According to DFT-r2SCAN, monoclinic lithium zirconium oxide [C2/c, no. 15] has a highest polar LO phonon frequency of 809 cm^-1.

According to r2SCAN+rVV10, B3 beryllium telluride (face: (1 0 0)) has a weighted surface energy γ̄ (Wulff shape) of 0.59 J m⁻², a relative area of the most exposed facet family in the Wulff construction of 100 %, an equilibrium crystal shape (ECS) flatness of 1, an elongation of the Wulff polyhedron of 1, an equilibrium morphology sphericity of 0.90 and a formation energy of a 5 nm nanoparticle of -0.352 eV atom⁻¹.

According to r2SCAN with hybrid band edges, amorphous Nb0.9B0.1O2.4/4H-SiC (remark: a learned potential made the glass) has a valence band discontinuity (hole barrier) of 2.306 eV.

At the B1WC level, orthorhombic zirconium(IV) molybdate (-0.8% biaxial strain in the (001) plane) shows a theoretical minimum direct energy gap of 4.682 eV.

At the r2SCAN with spin–orbit coupling level, holes in wurtzite GaP [P63mc] shows a Seebeck coefficient at 600 K and a carrier concentration of 1e+18 cm⁻³ of 581 μV/K, a Seebeck coefficient at 600 K and a carrier concentration of 1e+19 cm⁻³ of 384 μV/K, a Seebeck coefficient at 600 K and a carrier concentration of 1e+20 cm⁻³ of 199 μV/K and a Seebeck coefficient at 600 K and a carrier concentration of 1e+21 cm⁻³ of 73 μV/K.

According to a dielectric-dependent hybrid with spin–orbit coupling, the junction between SrTi0.25Zr0.75O3 and Pb0.5Ba0.5HfO3 grown on SrTi0.25Zr0.75O3(001) has a valence band discontinuity ΔEv (positive if higher in SrTi0.25Zr0.75O3) of -0.711 eV, a theoretical band gap Eg of SrTi0.25Zr0.75O3 of 4.709 eV and a theoretical band gap Eg of Pb0.5Ba0.5HfO3 of 4.016 eV.

At the DFT-r2SCAN level, tetragonal SrN2 (strontium pernitride) [I4/mmm, no. 139] shows an average vibrational frequency of the strontium atoms of 129 cm^-1 and an average vibrational frequency of the nitrogen atoms of 459 cm^-1.

According to DFT-r2SCAN, tetragonal Mg1 Sc2 Y3 [P4/mmm, no. 123] has an electronic density of states at the Fermi level N(EF) of 0.75 per eV per atom.

At the DFT-r2SCAN level, orthorhombic As2 Ca1 Cu1 Sr1 [Cmc2_1, no. 36] shows an E_f of -0.99 eV atom⁻¹.

As measured, Bi2Te3 (R-3m) has a volume of 33.87 Å³/atom (diffraction). At the r2SCAN+rVV10 level, trigonal Bi2Te3 (dibismuth tritelluride) [P-3m1, no. 164] shows a V/N of 35.6 Å³ per atom.

According to r2SCAN+rVV10, Fm-3m VN(100) on P63/mmc Hf(10-11) has a work of interfacial separation of 3.67 J m⁻², a shortest distance across the interface of 2.09 angstrom and a ΔΦ (VN relative to Hf) of -0.275 eV.

According to r2SCAN+rVV10, tetragonal Cs1 F4 Rb1 Sn1 [I4mm, no. 107] has an electron effective mass for density of states calculations of 0.61 mₑ, a conduction-band effective DOS at room temperature of 1.2e+19 per cm³, a ΔE to next CB of 1.29 eV, a hole effective mass of 2.0 mₑ, a m*_DOS,h of 3.5 mₑ and an effective DOS Nv (T = 300 K) of 1.7e+20 per cm³.

At the DFT-r2SCAN level, hexagonal GdInO3 (gadolinium indate) [P6_3cm, no. 185] (at 600 K) shows a lattice heat conductivity of 5.8 W/(m K), a lattice thermal conductivity without isotope scattering of 5.9 W/(m K), a lattice thermal conductivity at a grain size of 100 nm of 3.7 W/(m K), a lattice thermal diffusivity αL of 2.1 mm²/s, a CV of 2.72 MJ/(m³ K) and a heat-capacity-weighted relative anharmonic linewidth (% of phonon frequency) of 4.3.

According to r2SCAN+rVV10, orthorhombic La2 Se1 Sn1 [Cmcm, no. 63] has an average Bader volume of La of 25.1 Å3, an average Bader volume of Sn of 35.7 Å3 and an average Bader volume of Se of 34.9 Å3.

At the anisotropic Eliashberg theory in r2SCAN level, hexagonal C1 Mo2 N3 Ti2 [P6_3/mmc, no. 194] (spin-orbit: if heavy) shows a Tc (anisotropic Eliashberg, r2SCAN, any SOC correction included) of 2.5 K.

According to DFT-r2SCAN, tetragonal Ir2 Pt1 Rh9 [P4/mmm, no. 123] has a V/N of 13.9 Å³ per atom.